DFT results

Task: estimate the r2SCAN result for Mn3Au5 (C2/m).
Answer: states at the Fermi level per eV per atom of its element (Mn 3d) 0.26 and states at the Fermi level per eV per atom of its element (Au 5d) 0.071

Task: estimate the r2SCAN+rVV10 result for the orthorhombic Ir2Si(010)/cubic GaSb(110) interface.
Answer: shortest distance across 2.44 Å and interface dipole 1.08 eV

Task: estimate the r2SCAN result for Ba2IrO4 (I4/mmm).
Answer: density 8.19 g/cm³, energy above competing phases 14 meV/atom, cohesive energy 5.33 eV/atom and states at Fermi level 0.37 per eV per atom

Q: What does r2SCAN give for Pt3AgAu2 (P-3m1)?
A: The field gradient Vzz (Ag) is -5.44 ×10²¹ V/m² and the field gradient's asymmetry (Ag) is 0.00.

Q: What does r2SCAN give for Sr2AlS3 (Cm)?
A: The net magnetic moment is 0.00 μB/atom.

Task: estimate the HSE06 result for lithium peroxide (LiO) (P42/mnm) (under biaxial strain of -3% in the (001) plane).
Answer: calculated smallest direct gap 5.911 eV
In the lab, unstrained LiO (P63/mmc) shows an optical gap of 3.0 eV (powder, 295 K, UV/Vis diffuse reflectance).

Task: estimate the r2SCAN result for La2AuIn2 (C2/m).
Answer: elastic constant (C11) 89.5 GPa, elastic constant (C12) 45.7 GPa, elastic constant (C13) 35.3 GPa, elastic constant (C22) 103 GPa, elastic constant (C23) 51.4 GPa and elastic constant (C33) 92.4 GPa

Q: What does r2SCAN+rVV10 give for the rhombohedral RbHoS2(11-20)/cubic Si(111) interface, coincidence cell 2?
A: The shortest distance across is 2.25 Å.

Q: What does r2SCAN give for ZrRuPtZn (F-43m)?
A: The unscreened plasma energy of free electrons is 2.45 eV, the lowest plasmon is 14.84 eV, the sunlight absorbed by an opaque piece is 44 %, the daylight through a 10 nm film is 27 % and the mean interband ε2 from 800 to 2500 nm is 46.

Task: estimate the r2SCAN result for Sc3Ag4Al2 (C2/m) (remark: metallic, and in good metals electrons carry most of the heat).
Answer: bulk over shear modulus 2.18, longitudinal sound speed 4.80 km/s, transverse sound speed 2.56 km/s, mean sound speed 2.86 km/s, Debye temperature 320 K and minimum lattice thermal conductivity 0.78 W/(m K)

Q: What does r2SCAN+D3(BJ) give for Hf3S2Te4 (P3m1)?
A: The lattice constant a is 3.843 Å, the lattice constant c is 19.53 Å, the density is 7.380 g/cm³ and the mean distance to the nearest neighbour is 2.726 Å.

Q: What does r2SCAN+rVV10 give for Fm-3m K2Pt(110) on P3221 SiO2(10-10)?
A: The shortest distance across is 2.22 Å.

Q: What does PBEsol give for C (Fd-3m) (+2.4% biaxial strain in the (110) plane)?
A: The energy relative to the unstrained cell is 23.14 meV/atom and the mean in-plane stress, positive in tension is 27.28 GPa.

Task: estimate the r2SCAN result for VMnFe4 (F-43m) (on the lattice of VMoFe4) (remark: doubtful).
Answer: calculated band gap 0.00 eV

Task: estimate the r2SCAN result for RbCr3S5 (C2/m) (remark: the magnetic order is undecided).
Answer: net magnetic moment 0.00 μB/atom

Task: estimate the PET-OMAD-S (machine-learned potential) result for CaPdCuGa2 (I-4m2) (at p = 5 GPa).
Answer: volume 16.9 Å³/atom

Q: What does r2SCAN+SOC give for a silver-for-gold substitution in BaMgAu2Ga (I-4m2) (site fraction 1/10) (remark: doubtful: it includes the strain energy of another functional's geometry)?
A: The substitution energy is 1.02 eV.

Q: What does r2SCAN give for ScAgGe2 (P4/mmm)?
A: The plasma frequency is 6.20 eV, the rms Fermi velocity is 7.83 ×10⁵ m/s, the resistivity times mean free path is 10.6 ×10⁻¹⁶ Ω m², the lowest plasma frequency is 6.04 eV, the highest plasma frequency is 6.50 eV and the resistivity times mean free path along best axis is 9.18 ×10⁻¹⁶ Ω m².

Task: estimate the r2SCAN result for Ca3Ir(CN)3 (P63/m) (at a temperature of 300 K).
Answer: frequency below which heat is carried (50%) 45 cm-1 and frequency below which heat is carried (90%) 162 cm-1

Task: estimate the r2SCAN result for AgCrS2 (P63/mmc).
Answer: shear modulus 21.7 GPa, Young's modulus 59.6 GPa, Poisson ratio 0.37, density 4.75 g/cm³, hydrostatic bulk modulus 70.7 GPa and universal anisotropy index 10

Q: What does r2SCAN with HSE06 band edges give for LaH2 on 6H-SiC(000-1) (remark: this method failed its lab check)?
A: The electron barrier is 2.18 eV and the hole barrier is 0.73 eV.

Q: What does HSE06 give for ZnAl2TeSe3 (P1)?
A: The calculated least direct gap is 2.84 eV, the calculated band gap with spin-orbit coupling is 2.71 eV and the calculated least direct gap with spin-orbit coupling is 2.71 eV.

Q: What does r2SCAN give for MnRh5 (P4/mmm)?
A: The largest spin moment within a sphere is 3.61 μB.

Task: estimate the r2SCAN+rVV10 with HSE06 band edges result for 1L-BN/1L-ZnPS3 (remark: this method failed a lab check: barrier for holes).
Answer: hole barrier from the lower sheet into the upper -0.0564 eV

Task: estimate the r2SCAN result for PdCu4 (P42/m).
Answer: net magnetic moment 0.00 μB/atom

Q: What does r2SCAN+rVV10 give for the (01-1) surface of C10H18O4Sn2 (P-1) (ending in H over 2 H (out of 3 H), C, half a plane of H, Sn, HC, H (out of 3 H), C, H, 2 H and H, from the bulk band edges)?
A: The surface electron affinity is 1.30 eV.

Task: estimate the r2SCAN result for a self-trapped electron in Bi2In4S9 (P-3c1) (remark: no self-trapped carrier was found).
Answer: trapping energy 0.00 eV

Q: What does r2SCAN+rVV10 give for C16H8F8I4S2 (P-1)?
A: The hole mass (at 14° from [10−1]) is 1.5 m_e and the hole mass (at 2° from b) is 4.5 m_e.

Task: estimate the r2SCAN result for Pd5Pt4Ge4 (I4/m).
Answer: permittivity at 633 nm (ε1) -2.9 and permittivity at 633 nm (ε2) 19

Task: estimate the PBEsol result for Ta3WB3 (R3m) (in the Ta3WC3 lattice).
Answer: density of states within about 0.2 eV of the Fermi level 0.408 states/eV per atom

Task: estimate the r2SCAN+SOC result for BaMgAs2 (Fmm2) (remark: The undoped crystal's own electrons and holes change the coefficient by 10 μV/K or more up to 10²⁰ per cm³ at 300 K, up to 10²¹ at 600 K and up to 10²¹ at 900 K, and the second set's often at heavier doping and lower temperature too. Those values, of which some even have their sign reversed, hang on the gap, and on giving electrons and holes the same relaxation time. r2SCAN usually makes a gap too narrow. HSE06 gives these bands a gap of 0.12 eV).
Answer: undoped Seebeck coefficient (300 K) -107 μV/K, undoped Seebeck coefficient (600 K) -99 μV/K and undoped Seebeck coefficient (900 K) -106 μV/K

Q: What does PBEsol give for Mg3Ir2CuIn3 (P-62m)?
A: The bulk modulus is 104 GPa.